compound; symmetry; theory; result; experiment
H6IrNaPb; P3m1; DFT-r2SCAN; net spin moment 0.00 Bohr magnetons per atom; -
gallium(III) phosphide; R-3m; DFT-PBE; "cell parameter a 3.882 angstrom; unit-cell parameter c 19.30 angstrom; theoretical density 3.983 g cm⁻³; ⟨dNN⟩ 2.311 angstrom; minimum interatomic distance 2.219 angstrom"; GaP (zincblende, F-43m): density 4.14 g/cm³ (300 K)
Li2O6TeTi; R3; DFT-r2SCAN; net spin moment 0.00 Bohr magnetons per atom; -
gadolinium(III) oxide; Pnma; DFT-PBE; "maximum local magnetic moment 6.80 μB; μ_0M_s 0.00 T; lowest energy among non-FM spin configurations, referenced to FM -7 meV per magnetic atom"; -
BCo3O5; P2/m; r2SCAN+U; cell volume per atom 9.4 Å³/atom; BCo3O5 (Pbam): volume 9.47 Å³/atom (diffraction)
CoF6Ge; R-3; PBEsol, harmonic; "PBEsol highest phonon frequency ω_max 647 cm^-1; PBEsol minimum phonon frequency ω_min (negative if imaginary, otherwise set to 0) 0 cm^-1; softest optical mode frequency at q = 0 in GGA-PBEsol (negative if unstable) 123 cm^-1"; -
Ca2SnVO6; P21/c; r2SCAN+U; "maximum local magnetic moment 0.80 μB; μ_0M_s 0.10 T; lowest energy among non-FM spin configurations, referenced to FM 2 meV per magnetic atom"; -
Na2O3Pt; C2/m; DFT-HSE06; theoretical Eg 3.22 eV; -
CsCl-type OsTi; -; rev-vdW-DF2; "N(E) within ~0.2 eV of EF 0.215 states/eV per atom; Hill shear modulus 139.3 GPa; Hill-averaged Young's modulus 353.6 GPa; elastic stiffness constant C11 471.8 GPa; elastic stiffness constant C12 148.0 GPa; elastic stiffness constant C44 125.9 GPa"; -
rock-salt rubidium bromide; -; DFT-PBEsol; compression modulus 14 GPa; bulk modulus 13 GPa (NaCl structure, 298 K, adiabatic)
B2Cl2NbTi; P3m1; DFT-PBEsol; cell volume per atom 14.4 Å³/atom; -
MnO7ReV; R3; r2SCAN+U; theoretical density 3.55 g cm⁻³; -